First-principles data

Task: estimate the r2SCAN result for HoRu₂P₂ (space group I4/mmm).
Answer: average volume per atom 15 A^3/atom

Task: estimate the r2SCAN result for Ta₅CrRu₄ (space group P4/mmm).
Answer: average volume per atom 16 A^3/atom

Q: What does r2SCAN give for RbAg₃Cd₂ (space group Cmcm)?
A: The average volume per atom is 26 A^3/atom.

Q: What does r2SCAN+rVV10 give for Ag₄MnO₃S (space group P1̄)?
A: The average volume per atom is 14 A^3/atom.

Task: estimate the PET-OMAD-S (machine-learned potential) result for In4NP2As (space group Pmm2).
Answer: average volume per atom 23 A^3/atom

Q: What does PET-OMat-S (machine-learned potential) give for NbNiCo₄ (space group F4̄3m)?
A: The average volume per atom is 12 A^3/atom.

Task: estimate the r2SCAN result for SrMn6As4 (space group P-6m2).
Answer: average volume per atom 18 A^3/atom

Q: What does r2SCAN give for NbPd₂Au (space group Pmmn)?
A: The average volume per atom is 16 A^3/atom.

Q: What does r2SCAN+rVV10 give for SrPd₂Zn₂ (space group I4/mmm)?
A: The average volume per atom is 19 A^3/atom.

Task: estimate the r2SCAN+U result for Ca₂CoPdO₅ (space group Cmc2₁).
Answer: average volume per atom 12 A^3/atom

Task: estimate the r2SCAN result for NaTiVO5 (space group C2/c).
Answer: average volume per atom 12 A^3/atom

Q: What does r2SCAN+rVV10 give for Ge3Te2Se (space group P-3m1)?
A: The average volume per atom is 25 A^3/atom.

Q: What does r2SCAN give for ZnSiN₂ (space group P3m1) (ε_[112̄0] = +1.5%, uniaxial)?
A: The average volume per atom is 11 A^3/atom.

Task: estimate the PET-OMAD-S (machine-learned potential) result for TiAl2 (space group Pmmn) (-1.5% biaxial strain in the (001) plane).
Answer: average volume per atom 16 A^3/atom
Measurements on unstrained TiAl2 (Cmmm) find a volume of 16.09 Å³/atom (diffraction).

Task: estimate the r2SCAN+rVV10 result for Cu₂In₂SnS₅ (space group P1).
Answer: average volume per atom 22 A^3/atom

Task: estimate the r2SCAN result for La₂Ir₅Si₄ (space group Fmmm).
Answer: average volume per atom 18 A^3/atom

Q: What does r2SCAN give for Ca₃InN₃ (space group Cmcm)?
A: The average volume per atom is 17 A^3/atom.

Q: What does PET-OMat-S (machine-learned potential) give for Y₂MnCo₃ (space group R3̄m)?
A: The average volume per atom is 16 A^3/atom.

Q: What does r2SCAN give for HfIr₃ (space group Pm3̄m)?
A: The average volume per atom is 15 A^3/atom.
In the lab, it shows a volume of 15.13 Å³/atom (diffraction).

Q: What does r2SCAN give for Ni₆In₂N (space group Fm3̄m)?
A: The average volume per atom is 12 A^3/atom.

Q: What does HISS+SOC give for RbHgInF₆ (space group P312)?
A: The average volume per atom is 20 A^3/atom.